Computed values

HfTe₅ in Cmcm, at 300 K
functional: r2SCAN+rVV10
lattice thermal conductivity: 2.3 W/(m K)
isotopically pure lattice thermal conductivity: 2.3 W/(m K)
lattice thermal conductivity in 100 nm grains: 1.7 W/(m K)
lattice thermal diffusivity: 1.9 mm²/s
isochoric heat capacity: 1.20 MJ/(m³ K)
heat capacity weighted anharmonic linewidth percent of frequency: 1.4
experiment: thermal conductivity = 0.41 W/(m K) (single crystal, along b, 295 K, time-domain thermoreflectance)

YAg₂SbSe₄ in P2/m
functional: r2SCAN
bulk over shear modulus: 3.11
longitudinal sound speed: 3.72 km/s
transverse sound speed: 1.77 km/s
mean sound speed: 1.99 km/s
Debye temperature: 205 K
minimum lattice thermal conductivity: 0.49 W/(m K)

Hf₂RuCu in P4/mmm
functional: r2SCAN
bulk modulus: 168 GPa

Na3As-type Li₃P, substitutional vanadium on the Li site, site 4f at 1/3 2/3 0.58, in the growth that favours it most
functional: r2SCAN with HSE06 band edges
formation energy with Fermi level in mid gap: 1.08 eV

ScNbRh₂ in P4/mmm
functional: r2SCAN
width of hyperbolic range: 0.00 eV
mean interband ε2 from 800 to 2500 nm: 34

ordered Mg₀.₇₅Zn₀.₂₅S in P4̄3m
functional: Boltzmann equation in r2SCAN
share of the lattice thermal conductivity that is tunnelling between modes at 300 K by the Boltzmann equation in r2SCAN: 1.52 %
ratio of the best direction's lattice thermal conductivity to the worst's at 300 K by the Boltzmann equation in r2SCAN: 1.00
lattice thermal conductivity in its worst direction at 300 K by the Boltzmann equation in r2SCAN: 17.71 W/(m K)
mean width of the phonons, as a share of their frequency, at 300 K by the Boltzmann equation in r2SCAN: 0.77 %
mean lattice thermal conductivity at 300 K by the Boltzmann equation in r2SCAN: 17.71 W/(m K)
mean lattice thermal conductivity in r2SCAN at 300 K in grains of 20 nm: 4.89 W/(m K)

Al₃P₂As in P4̄m2
functional: GFN1-xTB (tight binding)
bulk modulus: 69 GPa

Ca₂Ag₃Au₄ in Fmmm
functional: r2SCAN
mean Bader basin volume (Ca): 13.6 Å³
mean Bader basin volume (Ag): 19.8 Å³
mean Bader basin volume (Au): 24.0 Å³